FeCuZn6 (P4/mmm) by DFT (r2SCAN) (remark: metallic, and in good metals electrons carry most of the heat) → Pugh's ratio B/G 2.49, longitudinal sound velocity 4.70 km s⁻¹, transverse acoustic velocity 2.40 km s⁻¹, mean sound velocity vm 2.69 km s⁻¹, Debye temperature TD 340 K, κL,min 0.95 W m-1 K-1
LuLaS₂ (No. 123) by MACE-MPA-0 (machine-learned potential) → min. optical phonon freq. at Γ (imag. as negative) 71.21 cm^-1
Ba2PdP (P21/m) by r2SCAN+rVV10 → N(EF) 0.68 per eV per atom
BeGeAsP (No. 24) by DFT (r2SCAN) → a-axis hole mass mh,a 0.33 m₀, hole mass along the b-axis 0.33 m₀, effective mass of holes in the c direction 0.37 m₀
hcp Ar (P63/mmc), at 2 GPa by r2SCAN+rVV10 → harmonic average of the effective mass of holes over crystal directions 1.926 m₀
AlMo₂V₃ (No. 123) by DFT (r2SCAN) → ε′(633 nm) -3.0, imaginary relative permittivity (2nk) at 633 nm 34
SnRhNb (No. 216) by PET-MAD-S 1.6 (machine-learned potential) → average volume per atom 19.5 A^3/atom; vs expt.: volume 19.21 Å³/atom (diffraction)
Cm₂B₄O₉ (No. 2) by DFT (r2SCAN) → size of the spin moment μS per curium atom with spin-orbit interaction included 6.26 Bohr magnetons